hexagonal Tb2Co2I in P63/mmc, No. 194 was studied in DFT (r2SCAN) (remark: 4f moments left out), where its logarithmic volume derivative of the magnetic moment equals 0.42 and its bulk modulus B equals 59.4 GPa.

orthorhombic ordered NbAs0.25P0.75 in Pmm2, No. 25 (-1.5% biaxial strain in the (001) plane) was studied in PET-MAD-S 1.6 (machine-learned potential), where its energy difference ΔE with respect to the unstrained lattice equals 7.093 meV/atom and its avg. in-plane stress (+ = tension) equals -4.744 GPa.

Within DFT (r2SCAN), orthorhombic ScPtGaAl in Amm2, No. 38 is found to have a DOS at EF with SOC of 0.37 per eV per atom.

Ru-99 Mossbauer data on hexagonal PrRu3B2 in P6/mmm, No. 191 was studied in DFT (r2SCAN), where its Ru isomer shift δ (vs. Ru metal) equals -0.20 mm/s, its signed quadrupole coupling constant (QCC) of Ru equals 0.50 mm/s, its electric field gradient Vzz at Ru equals 6.41 ×10²¹ V/m² and its asymmetry parameter of the electric field gradient at Ru equals 0.99.

the junction between Si0.5Ge0.5 and Si0.625Ge0.375 on a (001) Si0.5Ge0.5 substrate was studied in HSE06+SOC, where its conduction band offset (Si0.625Ge0.375 relative to Si0.5Ge0.5) equals -0.126 eV, its valence band offset (Si0.5Ge0.5 relative to Si0.625Ge0.375) equals 0.078 eV, its calculated band gap Eg of Si0.5Ge0.5 equals 0.968 eV and its calculated band gap Eg of Si0.625Ge0.375 equals 0.920 eV.

Within r2SCAN+rVV10, monoclinic ordered Mg0.5Hg0.5Se in Cm, No. 8 is found to have an E_hull of 35 meV/atom, a cohesive energy Ec of 2.82 eV per atom, a ρ of 5.79 g/cm³ and a formation energy E_f calculated with spin–orbit coupling (SOC) of -0.833 eV per atom.

Within DFT (r2SCAN), CaCr6S8 in R-3 is found to have a C11 of 85.5 GPa, a C12 of 27.3 GPa, a C13 of 40.9 GPa, a C33 of 153 GPa, a C44 of 34.2 GPa and a C14 of 11.9 GPa.

Within DFT (r2SCAN), orthorhombic BaSiN2 in Cmce, No. 64 (at 300 K) is found to have a phonon thermal conductivity (κph) of 7.6 W/m-K, a kL (no isotope scattering) of 7.7 W/m-K, a κ_lat (grain size 100 nm) of 5.4 W/m-K, a lattice contribution to the thermal diffusivity of 4.0 mm²/s, a CV of 1.90 MJ/(m³ K) and a heat-capacity-weighted anharmonic phonon linewidth as a percentage of frequency of 1.3.

hexagonal La3PtIn3Ge2 in P-62m, No. 189 was studied in DFT (r2SCAN), where its electric field gradient Vzz at La equals -2.56 ×10²¹ V/m², its asymmetry parameter of the electric field gradient at La equals 0.79, its magnitude of the La quadrupole coupling constant equals 12.7 MHz, its highest-frequency La NQR line equals 2.55 MHz, its electric field gradient Vzz at In equals -10.9 ×10²¹ V/m² and its asymmetry parameter of the electric field gradient at In equals 0.02.

C11b FeAl2 (double counting: fixed, bands: r2scan, kelvin: 600) was studied in r2SCAN+DMFT at 600 K with a fixed double counting, paramagnetic, where its band gap of the paramagnetic state from DMFT equals 0.0 eV, its local magnetic moment at long times in dynamical mean-field theory equals 0.00 Bohr magnetons and its maximum instantaneous local moment along a single axis (DMFT) equals 1.54 Bohr magnetons.

Within r2SCAN+rVV10, orthorhombic Pt2Ge3(100)/hexagonal Sc2O2S(0001) is found to have a shortest nearest-neighbour distance across the interface of 2.14 Å and an interface dipole of 0.54 eV.

PbMo6Se8 Chevrel phase was studied in DFT (r2SCAN), where its CIELAB lightness L* equals 70, its colour parameter a* equals 2, its b* equals -1 and its C*ab equals 3.

1L-PtO2/1L-MoTe2 was studied in r2SCAN+rVV10, where its interlayer binding energy per unit area equals 18.1 meV/Å^2 and its interlayer distance d equals 3.13 Å.

orthorhombic Y2InSbO7 in Ama2, No. 40 (on the lattice of Y2InBiO7) was studied in DD-r2SCANH+SOC, where its calculated minimum direct energy gap equals 5.306 eV. In experiments on unstrained Y2InSbO7 (pyrochlore, Fd-3m), the optical gap is 2.62 eV.

Within DFT (r2SCAN), triclinic Y2SiO4(CO3) in P-1, No. 2 is found to have an average volume per atom of 11 A^3/atom. In the lab, Y2SiO4(CO3) (P-1) shows a volume of 11.28 Å³/atom (diffraction).

Within DFT (r2SCAN), a small electron polaron in monoclinic Ca2LaNbO6 in Pc, No. 7 is found to have a trapping energy of 0.62 eV, a trap level below the conduction band edge of 1.63 eV, a lattice distortion energy of 1.01 eV and a hopping activation energy Ea of 0.29 eV.

tetragonal Ca2CdZnO4 in I-42m, No. 121 was studied in DFT-PBEsol, where its electron band mass equals 0.30 m0.

Within hybrid DFT (HSE06), monoclinic RbKBe2Cl6 in C2/c, No. 15 is found to have a calculated min. direct gap of 6.83 eV and a bandgap calculated with spin–orbit coupling (SOC) of 6.80 eV.

Within HSE06 with spin-orbit coupling, cubic silver(I) molybdate in Fd-3m, No. 227 (on the r2SCAN structure) is found to have a calculated min. direct gap of 3.51 eV. In experiments on Ag2MoO4 (Fd-3m), the optical gap is 3.38 eV (the highest of five samples, the lowest being 3.30 eV, at an unstated temperature, by diffuse reflectance, on a powder).

rhombohedral AuBiS2 in R-3m, No. 166 was studied in hybrid DFT (HSE06), where its calculated band-gap energy equals 1.3 eV.

monoclinic BaYLiTe3 in P21/m, No. 11 was studied in DFT (r2SCAN), where its electron band mass equals 0.42 m0.

Within r2SCAN+rVV10, the As–Si antisite pair in monoclinic La4SiAs2Se in P2/m, No. 10 (charge: 0) is found to have an energy cost of swapping two nearby atoms of -0.09 eV.

tetragonal AgGa5Se4S4 in P-42m, No. 111 was studied in DFT (r2SCAN) (remark: signs depend on the cell's orientation), where its clamped-ion electro-optic coefficient r63 equals -2.22 pm/V and its clamped-ion electro-optic coefficient r41 equals -2.24 pm/V.

hexagonal MgCdZnS3 in P63mc, No. 186 was studied in DFT-PBEsol, where its frequency of the lowest Γ-point optical mode (negative values denote imaginary frequencies) equals 27.60 cm⁻¹, its average high-frequency dielectric constant equals 5.426, its average lattice thermal conductivity at 300 K equals 8.531 W/m-K, its κL perpendicular to c at 300 K equals 9.690 W/m-K, its c-axis lattice thermal conductivity at 300 K equals 6.214 W/m-K and its directionally averaged lattice thermal conductivity at 300 K without isotope scattering equals 8.816 W/m-K.